LaPaO$_{4}$ in #141 by HSE06 => computed electronic band gap 4.53 eV
Sr$_{2}$(ClO$_{4}$)$_{4}$·5H$_{2}$O in #5 by an optimally tuned hybrid with spin-orbit coupling => computed electronic band gap 10.02 eV
SrMoSe4 in I41/a by mBJ => computed electronic band gap 0.62 eV
2H-silicon carbide in #186, shear strain of +1.5% between the [0001] and [11-20] directions by PBE => computed electronic band gap 2.28 eV; vs measured: unstrained SiC (2H, P63mc): band gap 3.2 eV
SnSi$_{2}$O$_{6}$ in #5 by PBEsol => computed electronic band gap 3.36 eV
NaB$_{2}$AsO$_{6}$ in #163 by HSE06 => computed electronic band gap 5.47 eV
sulvanite Cu3NbSe4 in P-43m by HSE06 => computed electronic band gap 2.26 eV; vs measured: band gap 2.14 eV (powder, optical absorption)
HgCdO2 in C2/m by r2SCANh => computed electronic band gap 1.78 eV